alpha-Pt12Si5
functional: DFT-r2SCAN
mean Bader charge on platinum atoms: -0.64 e
mean Bader charge on silicon atoms: 1.53 e

intermetallic HfAuAl (P63/mmc)
functional: DFT-HSE06
computed VBM–CBM gap: 0.00 eV

intermetallic YAu5 (P-62m)
functional: DFT-r2SCAN
number of 4d electrons per yttrium atom in filled states: 2.3
normalized first moment of the occupied Y 4d projected density of states about EF: -3.45 eV
number of 5d electrons per gold atom in filled states: 9.7
normalized first moment of the occupied Au 5d projected density of states about EF: -4.59 eV

copper indium sulfide (CuInS2) (Pna21), mobile holes (h⁺)
functional: r2SCAN with spin–orbit coupling
remark: The undoped crystal's own electrons and holes change the coefficient by 10 μV/K or more up to 10¹⁹ per cm³ at 600 K and up to 10²⁰ at 900 K, and the second set's often at heavier doping and lower temperature too. Those values, of which some even have their sign reversed, hang on the gap, and on giving electrons and holes the same relaxation time. r2SCAN usually makes a gap too narrow. HSE06 gives these bands a gap of 1.21 eV
Seebeck coefficient (1e+18 cm⁻³ doping, 300 K): 583 μV K⁻¹
Seebeck coefficient (1e+19 cm⁻³ doping, 300 K): 388 μV K⁻¹
Seebeck coefficient (1e+20 cm⁻³ doping, 300 K): 208 μV K⁻¹
Seebeck coefficient (1e+21 cm⁻³ doping, 300 K): 78 μV K⁻¹

La2RuIrP2O2 (P-4m2)
functional: DFT-r2SCAN
mean La Bader volume: 19.2 Å3
mean Ru Bader volume: 16.7 Å3
mean Ir Bader volume: 19.5 Å3
mean P Bader volume: 19.0 Å3
mean O Bader volume: 13.2 Å3

CsCl-type PdCa
functional: PET-OMat-S (machine-learned potential)
V/N: 22.2 A^3/atom

a-B74N26 (2.911 g/cm3)
functional: r2SCAN+rVV10
remark: a learned potential made the glass
elastic modulus (E): 499.153 GPa
mean coordination number: 4.753
average bond distance: 1.678 angstrom
energy of formation from the elements: -0.279 eV atom⁻¹
pressure: 8.653 GPa

intermetallic ZrTiZn (P4/mmm)
functional: DFT-HSE06
lowest q = 0 optical phonon frequency ν_opt (minus sign if imaginary): 110.9 1/cm

grumiplucite (Bi2HgS4) (C2/m), electrons
functional: r2SCAN with spin–orbit coupling
remark: The undoped crystal's own electrons and holes change the coefficient by 10 μV/K or more up to 10¹⁸ per cm³ at 900 K, and the second set's often at heavier doping and lower temperature too. Those values hang on the gap, and on giving electrons and holes the same relaxation time. r2SCAN usually makes a gap too narrow. HSE06 gives these bands a gap of 1.35 eV
Seebeck coefficient (1e+18 cm⁻³ doping, 300 K): -367 μV K⁻¹
Seebeck coefficient (1e+19 cm⁻³ doping, 300 K): -182 μV K⁻¹
Seebeck coefficient (1e+20 cm⁻³ doping, 300 K): -67 μV K⁻¹

Ti5Mn3Sr7BaO24 (Cm)
functional: r2SCAN+U
K0: 183 GPa

Ag2RbSbSe4 (I-42m)
functional: r2SCAN+rVV10
formation energy per atom: -0.43 eV atom⁻¹

Cs3(B12H12)Cl (R-3m), (10-11) surface, ending in half a plane of Cs2Cl over H, from the bulk band edges
functional: DFT-HSE06
surface electron affinity χ: -0.11 eV

intermetallic W2CoNi (I4/mmm)
functional: SevenNet-l3i5 (machine-learned potential)
G_VRH: 64.49 GPa
modulus of elasticity (Hill average): 178.1 GPa
elastic stiffness constant C11: 322.2 GPa
elastic stiffness constant C12: 308.2 GPa
elastic stiffness constant C13: 174.0 GPa
elastic stiffness constant C33: 319.4 GPa

thallium copper cobalt chloride (TlCuCoCl5) (P1)
functional: r2SCAN+U+rVV10 shifted to the HSE06 gap
refractive index at 589 nm for light polarized at 40° to b: 2.06
refractive index at 589 nm for light polarized at 26° to a: 2.24
index of refraction at 589 nm for light polarized 3° from the c-axis: 2.88

PtAsS4 (C2/m)
functional: r2SCAN+rVV10
monolayer thickness between outermost atomic centers: 2.79 angstrom
bulk interlayer spacing: 5.71 angstrom
closest interlayer contact distance: 3.55 angstrom

lithium nickel platinum antimonide (LiNiPtSb) (P4/nmm)
functional: DFT-PBEsol
ρ: 11.16 g/cc
N(EF): 0.55 per eV per atom

intermetallic BaMg2Ag3 (Cmcm)
functional: DFT-r2SCAN
lightness in the CIE L*a*b* color space: 86
a* (CIELAB colour): 2
color parameter b*: 2
CIELAB chroma C*: 2

ordered Cd0.25Hg0.25Zn0.5Se (P3m1)
functional: PET-OMAD-S+D3(BJ) (machine-learned potential)
K0: 60 GPa

a-Ge9S31Sb32Se28
functional: r2SCAN+rVV10
remark: a learned potential made the glass
mass density: 4.405 g/cc
elastic modulus (E): 18.3 GPa
mean coordination number: 2.54
average bond distance: 2.505 angstrom
energy of formation from the elements: -0.205 eV atom⁻¹

YPSe3S (P-1)
functional: r2SCAN+rVV10 and r2SCAN
average LO phonon energy: 26 meV

intermetallic NbWRh6 (P-6m2)
functional: DFT-r2SCAN
avg. Im ε_inter for λ from 800 to 2500 nm: 34

C10H20MnO12 (P-1)
functional: r2SCAN+U+rVV10
mean Mn Bader volume: 10.3 Å3
mean H Bader volume: 3.4 Å3
mean C Bader volume: 8.4 Å3
mean O Bader volume: 16.6 Å3

Sr2RuO6I (P4/nmm)
functional: DFT-r2SCAN
V/N: 15.9 A^3/atom

monolayer PtS2 on NbS2
functional: r2SCAN+rVV10 with HSE06 band edges
remark: this method failed a lab check: a barrier's change between two contacts, against spectra
Schottky barrier height for electrons: 1.749 eV
Schottky barrier height for holes: 0.901 eV

a-Ta0.66Bi0.14La0.12Zr0.08O2.2
functional: r2SCAN+rVV10
remark: a learned potential made the glass
Cahill–Pohl κ_min at 300 K: 0.72 W/(m·K)
Cahill-Pohl lower limit to the thermal conductivity at high T: 0.77 W/(m·K)
longitudinal sound speed cL: 3.93 km/s
vT: 2.09 km/s

intermetallic TiMoNi (I4mm)
functional: DFT-PBEsol
V/N: 13.7 A^3/atom

sodium niobium oxide (NaNbO3) (P4mm)
functional: DFT-HSE06
V/N: 12.3 A^3/atom
experiment: NaNbO3 (Pbcm): volume 11.92 Å³/atom (diffraction)

ordered LaZn2Ga0.5Al1.5 (P-4m2)
functional: DFT-r2SCAN
shear modulus G: 48.2 GPa
elastic modulus (E): 120 GPa
Poisson's ratio σ: 0.24
ρ: 5.78 g/cc
bulk modulus −V(∂P/∂V): 77.2 GPa
elastic anisotropy (universal index): 0.36

sodium lithium iridium oxide (Na3Li2IrO6) (C2/m)
functional: DFT-r2SCAN
unsigned on-site spin magnetic moment (Ir, w/ SOC): 0.72 Bohr magnetons
net μ_spin (SOC): 1.86 μB per formula unit

NbO2 (I41/a), F on O's site, site 16f at 0.1 0.4 0.01
functional: DD-RSH-CAM
remark: further charges may be stable
(+1/0) thermodynamic transition level above the valence band edge: 1.22 eV
(+1/0) thermodynamic transition level below the conduction band edge: 0.01 eV

barium aluminum iridium oxide (BaAlIrO6) (P312)
functional: DFT-r2SCAN
V/N: 14.3 A^3/atom

intermetallic SrCaZnBi2 (Cmc21), 300 K
functional: r2SCAN+rVV10
a-axis lattice thermal conductivity of a single 100 nm grain: 1.3 W/(m·K)
κL ∥ b (within one 100 nm grain): 0.90 W/(m·K)
single-grain lattice thermal conductivity κl (c axis, 100 nm grain): 0.81 W/(m·K)